{"formula": "Zn2SeS", "sg": "P3m1", "xc": "GLLB-SC", "calculated minimum direct energy gap [eV]": 2.566}
{"formula": "ordered AlP0.75As0.25", "sg": "Cm", "case": "(010) surface plane, 9.8 Å thick film", "xc": "HSE06@PBE", "calculated minimum direct energy gap [eV]": 1.936}
{"formula": "brookite TiO2", "sg": "Pbca", "case": "+1.6% biaxial strain in the (010) plane, other dimensions held", "xc": "PBE0", "calculated minimum direct energy gap [eV]": 4.587, "expt.": "unstrained TiO2 (brookite, Pbca): band gap = 3.2 eV"}
{"formula": "3C-SiC", "sg": "F-43m", "case": "+2% uniaxial strain along [110], other dimensions held", "xc": "revPBE+D3(BJ)", "calculated minimum direct energy gap [eV]": 4.351, "expt.": "unstrained SiC (3C, F-43m): smallest direct gap = 6.0 eV (298 K)"}
{"formula": "GaCuSSe", "sg": "Pmm2", "xc": "GW (G0W0 from PBE)", "calculated minimum direct energy gap [eV]": 0.444, "expt.": "GaCuSSe (I-42d): optical gap = 1.92 eV (temperature not clearly stated, probably 77 K, absorption)"}
{"formula": "Pb3S2Se", "sg": "P-3m1", "xc": "BLYP", "calculated minimum direct energy gap [eV]": 0.413}
{"formula": "2H-SnS2", "sg": "P-3m1", "case": "(0001) in-plane biaxial strain of +1%, no out-of-plane cell relaxation", "xc": "r²SCAN+D3(BJ)", "calculated minimum direct energy gap [eV]": 2.168, "expt.": "unstrained SnS2 (P-3m1): smallest direct gap = 2.88 eV (optical measurement)"}
{"formula": "zinc-blende AlP", "case": "(110) biaxial strain, ε = +0.8%", "xc": "LDA", "calculated minimum direct energy gap [eV]": 3.063, "expt.": "unstrained AlP (cubic, F-43m): smallest direct gap = 3.6 eV (4.2 K, at Γ point)"}
{"formula": "layered hexagonal AlN", "case": "(10-10) surface plane, 11.5 Å thick film", "xc": "revPBE+D3", "calculated minimum direct energy gap [eV]": 1.849, "expt.": "AlN (F-43m): smallest direct gap = 5.93 eV (film, spectroscopic ellipsometry)"}
{"formula": "ordered Cs0.5Na0.5Cl", "sg": "R-3m", "xc": "GW (G0W0 from PBE)", "calculated minimum direct energy gap [eV]": 7.180}
{"formula": "BaSrZr2O6", "sg": "P4/mmm", "xc": "PBEsol", "calculated minimum direct energy gap [eV]": 3.448}
{"formula": "SnO2", "sg": "Cc", "xc": "HSE06@PBE", "calculated minimum direct energy gap [eV]": 3.933, "expt.": "SnO2 (P42/mnm): band gap = 3.6 eV (n-type)"}